At the DFT-r2SCAN level, RuIrCuAl (P4mm) shows a lowest optical phonon frequency at Γ (imaginary shown as negative) of 148.6 cm⁻¹.
According to PET-MAD-S 1.6 (machine-learned potential), an isolated sheet of cadmium iodide (CdI2) has a lowest optical phonon frequency at Γ (imaginary shown as negative) of 50.68 cm⁻¹.
At the DFT-PBEsol level, tantalum niobium silicide (TaNbSi) (P3m1) shows a lowest optical phonon frequency at Γ (imaginary shown as negative) of 138.5 cm⁻¹, a ρph(300 K) in the ab plane of 19.99 uOhm cm, a phonon resistivity ρph parallel to c at T = 300 K of 29.91 uOhm cm, an electron-phonon coupling strength λ of 0.572 and a conduction-electron mean free path at 300 K of 6.176 nm.
At the PET-OMat-S (machine-learned potential) level, β-LiAl (Fd-3m) shows a lowest optical phonon frequency at Γ (imaginary shown as negative) of 266.7 cm⁻¹.
According to SevenNet-0+D3(BJ) (machine-learned potential), Sc2AlN3 (I4/mmm) (+2% uniaxial strain along [110]) has a lowest optical phonon frequency at Γ (imaginary shown as negative) of -153.3 cm⁻¹.
According to DFT-PBEsol, palladium boride (PdB) (Pnma) has a lowest optical phonon frequency at Γ (imaginary shown as negative) of -137.7 cm⁻¹.
At the DFT-PBEsol level, AgSn3 (I4/mmm) shows a lowest optical phonon frequency at Γ (imaginary shown as negative) of 44.06 cm⁻¹.
According to DFT-PBEsol, sodium mercury sulfide (Na2HgS2) (I4/mmm) has a lowest optical phonon frequency at Γ (imaginary shown as negative) of 14.19 cm⁻¹, an average electronic part of the relative permittivity of 4.072 and a long-wavelength index of refraction (isotropic average) of 2.018.
According to DFT-PBEsol, LiMgAs (F-43m) (at 5 GPa) has a lowest optical phonon frequency at Γ (imaginary shown as negative) of 283.2 cm⁻¹.
According to DFT-PBEsol, AlInPSb (Pmm2) has a lowest optical phonon frequency at Γ (imaginary shown as negative) of 62.66 cm⁻¹.
At the DFT-PBEsol level, CdCSe3 (R-3c) shows a lowest optical phonon frequency at Γ (imaginary shown as negative) of -54.35 cm⁻¹.
According to SevenNet-0 (machine-learned potential), tungsten vanadium carbide (WVC2) (P-6m2) has a lowest optical phonon frequency at Γ (imaginary shown as negative) of 117.9 cm⁻¹.
As measured, unstrained Ti (P63/mmc) has a resistivity of 45.35 μΩ cm (single crystal, in the basal plane, 273 K), a resistivity of 48 μΩ cm (single crystal, along c, 273 K) and an electron–phonon coupling constant of 0.38 (empirical, from tunnelling, Tc and specific heat). According to DFT-PBEsol, hexagonal close-packed Ti (-2.4% biaxial strain parallel to (0001)) has a lowest optical phonon frequency at Γ (imaginary shown as negative) of 118.4 cm⁻¹, a ρph(300 K) in the ab plane of 49.02 uOhm cm, a phonon resistivity ρph parallel to c at T = 300 K of 40.79 uOhm cm, an electron-phonon coupling strength λ of 0.533 and a conduction-electron mean free path at 300 K of 2.885 nm.
At the DFT-PBEsol level, hafnium titanium nitride (HfTi2N3) (I4/mmm) shows a lowest optical phonon frequency at Γ (imaginary shown as negative) of 162.2 cm⁻¹, a ρph(300 K) in the ab plane of 19.60 uOhm cm, a phonon resistivity ρph parallel to c at T = 300 K of 44.55 uOhm cm, an electron-phonon coupling strength λ of 0.760 and a conduction-electron mean free path at 300 K of 3.625 nm.
At the MACE-MPA-0 (machine-learned potential) level, titanium niobium carbide (TiNbC2) (P-3m1) shows a lowest optical phonon frequency at Γ (imaginary shown as negative) of 84.59 cm⁻¹.
At the DFT-PBEsol level, ZrTaCN (P4/mmm) shows a lowest optical phonon frequency at Γ (imaginary shown as negative) of 179.3 cm⁻¹.
At the MACE-MPA-0 (machine-learned potential) level, titanium tantalum boride (TiTaB2) (P4/mmm) shows a lowest optical phonon frequency at Γ (imaginary shown as negative) of 167.4 cm⁻¹.
Experiment gives unstrained CaMg2Sb2 (P-3m1) a thermal conductivity of 4.55 W/(m K) (polycrystal, 295 K, laser flash). According to DFT-PBEsol, calcium magnesium antimonide (CaMg2Sb2) (P-3m1) (+0.5% biaxial strain parallel to (0001)) has a lowest optical phonon frequency at Γ (imaginary shown as negative) of 76.90 cm⁻¹, an average lattice thermal conductivity at 300 K of 4.883 W/(m K), an in-plane (⊥ c) lattice thermal conductivity at 300 K of 4.915 W/(m K), a lattice thermal conductivity κL along c at 300 K of 4.820 W/(m K) and an isotropic average of the lattice thermal conductivity tensor at 300 K in the absence of isotopic disorder of 4.936 W/(m K).
According to WC, potassium platinum carbide (K2PtC2) (P-3m1) has a lowest optical phonon frequency at Γ (imaginary shown as negative) of 53.68 cm⁻¹.
At the DFT-PBEsol level, AlBN2 (P-4m2) shows a lowest optical phonon frequency at Γ (imaginary shown as negative) of 423.5 cm⁻¹, an average lattice thermal conductivity at 300 K of 114.7 W/(m K), an in-plane (⊥ c) lattice thermal conductivity at 300 K of 122.9 W/(m K), a lattice thermal conductivity κL along c at 300 K of 98.40 W/(m K) and an isotropic average of the lattice thermal conductivity tensor at 300 K in the absence of isotopic disorder of 117.5 W/(m K).
According to DFT (LDA), D022 TiAl3 (+0.8% strain applied along the [001] axis) has a lowest optical phonon frequency at Γ (imaginary shown as negative) of 199.1 cm⁻¹.
According to DFT-PBEsol, MgAl2Se4 spinel has a lowest optical phonon frequency at Γ (imaginary shown as negative) of 81.75 cm⁻¹, an average electronic part of the relative permittivity of 6.946, an average lattice thermal conductivity at 300 K of 6.949 W/(m K), an isotropic average of the lattice thermal conductivity tensor at 300 K in the absence of isotopic disorder of 7.098 W/(m K), a long-wavelength index of refraction (isotropic average) of 2.635 and a refractive index difference ne − no of 0.000.
According to DFT (LDA), WC-type HfS has a lowest optical phonon frequency at Γ (imaginary shown as negative) of 321.1 cm⁻¹.
According to DFT-PBEsol, L12 Ag3In has a lowest optical phonon frequency at Γ (imaginary shown as negative) of 97.31 cm⁻¹, an electron-phonon coupling strength λ of 0.300 and a conduction-electron mean free path at 300 K of 18.58 nm.